First-principles data

Crystal	Symmetry	Case	Functional	Volume per atom [Å³/atom]	expt.
ThFePN	P4/nmm	-	DFT (r2SCAN)	17.1	-
YAl0.875V0.125O3	Pnma	statistically disordered mixed crystal	r2SCAN+U	10.3	-
Co-In compound CoIn2	Fddd	at 10 gigapascals	PET-OMat-S (machine-learned potential)	17.0	CoIn2 (Fddd) at ambient pressure: volume 18.46 Å³/atom (diffraction)
ZnAlPSe	R3m	+0.8% biaxial strain in the (0001) plane	PET-OMAD-S (machine-learned potential)	21.5	-